## Ba3Bi6MgSe13 [P21/m]
r²SCAN+rVV10 results
average volume per atom: 29.1 Å^3/atom

## Cs2LiLuI6 [P4/mmm], P4/mmm order with 67% unlike pairs
SevenNet-0 (machine-learned potential) results
average volume per atom: 43.6 Å^3/atom

## Ba6Cd2In [Fmmm]
DFT-r2SCAN results
average volume per atom: 47.7 Å^3/atom

## BaVN3 [Cmcm], at 8 GPa
DFT-PBEsol results
average volume per atom: 14.1 Å^3/atom

## Hf4ZrFe5 [P4/mmm]
DFT-r2SCAN results
average volume per atom: 15.5 Å^3/atom

## Mo2RhAl [P4/mmm]
DFT-r2SCAN results
average volume per atom: 14.8 Å^3/atom

## SrMgPt2Ge2 [P-3m1]
DFT-r2SCAN results
average volume per atom: 20.1 Å^3/atom

## Hf2CrZn [P4/mmm]
SCAN results
average volume per atom: 16.8 Å^3/atom

## barium hexafluoroiridate(IV) (BaIrF6) [R-3m], -3% uniaxial strain along [11-20]
SevenNet-0 (machine-learned potential) results
average volume per atom: 15.6 Å^3/atom
measured: unstrained BaIrF6 (R-3): volume 14.38 Å³/atom (293 K, diffraction)

## HfNb3C2P2 [P3m1]
HSE12s+SOC results
average volume per atom: 13.7 Å^3/atom

## Tl2PuO2F4 [C2/m]
DFT-r2SCAN results
average volume per atom: 17.7 Å^3/atom

## KTP-type rubidium titanyl phosphate
DFT-HSE06 results
average volume per atom: 14.0 Å^3/atom
measured: volume 13.91 Å³/atom (293 K, diffraction)